crystal & space group & case & theory & remark & result & measured \\
\hline
Fe(110)/Ta$_3$N$_5$(110) interface & - & - & r2SCAN+rVV10 with HSE06 band edges & - & E$_c$ − E$_F$ at the interface 0.41 eV & - \\
Cs$_3$Tl$_2$PuO$_6$ & C2/m & - & r2SCAN+U & - & atomic volume 22.2 Å³/atom & - \\
La$_3$AlS$_6$ & Cmc2$_1$ & Al 2p core level, reference: aluminium, in space group 225 & DFT-r2SCAN & - & binding energy relative to the valence band maximum 72.81 eV; core-level shift 0.11 eV; initial-state shift -1.09 eV; final-state contribution to the core-level shift 1.20 eV & - \\
Ba3CuTe2O9 & P-3m1 & - & DFT-r2SCAN & - & elastic stiffness constant C$_{11}$ 197 GPa; elastic stiffness constant C$_{12}$ 87.8 GPa; elastic stiffness constant C$_{13}$ 71.0 GPa; elastic stiffness constant C$_{33}$ 221 GPa; elastic stiffness constant C$_{44}$ 35.7 GPa; elastic stiffness constant C$_{14}$ 23.6 GPa & - \\
wurtzite GaN & P6$_3$mc & carbon-carbon pair (C$_\text{N}$–C$_\text{N}$) & DFT-HSE06 & - & charge-state transition level (-/2+) referenced to the VBM 1.04 eV; charge-state transition level (-/2+) under the CBM 2.16 eV; charge-state transition level (2-/-) referenced to the VBM 1.69 eV; charge-state transition level (2-/-) under the CBM 1.51 eV & - \\
UAsSe & P4/nmm & - & DFT-r2SCAN & - & mean Bader basin volume V$_{Bader}$ of U 20.4 Å^3; mean Bader basin volume V$_{Bader}$ of As 22.2 Å^3; mean Bader basin volume V$_{Bader}$ of Se 26.8 Å^3 & - \\
BaYCuTe$_2$Se & Cmcm & - & r2SCAN+rVV10 & - & band center ε_5s − E$_{VBM}$ of occupied Te states -10.79 eV; Te 5p electron count per atom (filled states) 4.9; band center ε_5p − E$_{VBM}$ of occupied Te states -2.36 eV; Se 4p electron count per atom (filled states) 5.0; band center ε_4p − E$_{VBM}$ of occupied Se states -3.24 eV & - \\
TiCu2Al & Fm-3m & - & PBEsol+DMFT & - & largest lasting magnetic moment of any d shell in the paramagnetic regime 0.150 Bohr magnetons; maximum equal-time d-shell moment 1.661 Bohr magnetons & - \\
C$_{12}$H$_{24}$CaCl$_2$N$_6$O$_7$ & C2 & - & r2SCAN+rVV10 & - & atomic volume 9.5 Å³/atom & - \\
cubic GeTe & Fm-3m & - & r2SCAN+rVV10 & - & elastic shear modulus 48 GPa; E 110 GPa & GeTe (R3m): shear modulus = 23.4 GPa (ultrasonic pulse-echo time of flight); GeTe (rhombohedral, R3m): Young's modulus = 58.5 GPa (ceramic, 300 K, derived from ultrasonic sound velocities) \\
BaAu$_{11}$In & C2/m & - & DFT-r2SCAN & - & atomic volume 20.1 Å³/atom & - \\
CuAlS$_2$ & R3m & - & vdW-DF-C09 & doubtful: it includes the strain energy of another functional's geometry & formation energy -0.85 eV atom⁻¹ & - \\
monoclinic As$_2$Te$_3$(001)/orthorhombic BaCu$_2$Se$_2$(101) & - & - & r2SCAN+rVV10 with HSE06 band edges & - & barrier height for holes going from As$_2$Te$_3$ to BaCu$_2$Se$_2$ 0.00 eV; barrier height for electrons going from BaCu$_2$Se$_2$ to As$_2$Te$_3$ -1.02 eV & - \\
ScAlSe3 & Ama2 & - & r2SCAN+rVV10 and r2SCAN & - & wavenumber of the most intense infrared band 204 1/cm; absolute infrared intensity of the most intense band 531 km/mol; combined IR intensity of all vibrational modes 2030 km/mol; highest polar LO phonon frequency 434 1/cm & - \\
TaWAs$_2$ & Imm2 & - & MACE-MPA-0 (machine-learned potential) & - & frequency of the lowest Γ-point optical mode (negative values denote imaginary frequencies) 88.93 1/cm & - \\
Ru$_3$Ge$_2$ & Pnma & - & DFT-r2SCAN & - & formation energy 0.03 eV atom⁻¹ & - \\